{"formula": "C3H12AlN", "sg": "R3m, rhombohedral", "xc": "r²SCAN+rVV10", "remark": "doubtful", "cell length c [Å]": 6.508}
{"formula": "TiNiSi4", "sg": "R-3m, rhombohedral", "case": "uniaxially strained by -1.5% along [11-20]", "xc": "r2SCAN", "cell length c [Å]": 22.73, "density ρ [g cm⁻³]": 4.174, "mean nearest-neighbour distance [Å]": 2.351, "d_min(Si–first shell) [Å]": 2.276, "longest Si–neighbour distance in the first coordination sphere [Å]": 3.006, "avg. transverse strain ε_T [%]": 0.426}
{"formula": "AlB2-type TiB2", "sg": "P6/mmm", "case": "-0.75% uniaxial strain along [11-20]", "xc": "r2SCAN", "cell length c [Å]": 3.227, "density ρ [g cm⁻³]": 4.544, "mean nearest-neighbour distance [Å]": 1.949, "d_min(Ti–first shell) [Å]": 2.370, "longest Ti–neighbour distance in the first coordination sphere [Å]": 2.379, "avg. transverse strain ε_T [%]": 0.102, "experimental value": "unstrained TiB2 (AlB2 type, P6/mmm): density 4.52 g/cm³ (X-ray density); unstrained TiB2 (C32, P6/mmm): a = 3.04, c = 3.23 Å"}
{"formula": "BaCu2O2", "sg": "I4_1/amd, tetragonal", "xc": "r2SCAN", "remark": "doubtful", "cell length c [Å]": 10.06, "d_min(Ba–first shell) [Å]": 2.626, "experimental value": "a = 5.722, c = 10.064 Å (diffraction)"}